Calculated properties

alpha-Ti (space group P63/mmc) by DFT (PBEsol) → volume per atom 16.7 Å^3/atom [experiment: volume 17.64 Å³/atom (diffraction)]
ZrPtC (space group F-43m) by r2SCAN meta-GGA → density 11.39 g/cm3, energy above the convex hull of competing phases 757 meV per atom, atomization energy per atom 6.51 eV atom⁻¹, DOS at the Fermi level 0.14 per eV per atom
Hg3(SeO4)(TeO3)2 (space group P21) by r2SCAN meta-GGA → optical dielectric constant 4.64
tungsten monoboride (WB) (space group P-6m2), no spin by DFT (PBE) → density 14.01 g/cm3, atomization energy per atom 7.24 eV atom⁻¹, DOS at the Fermi level 0.88 per eV per atom [experiment: WB (tetragonal, I41/amd): density 15730 kg/m³, cohesive energy 7.73 eV per atom (atomization energy from thermochemical data at 298 K)]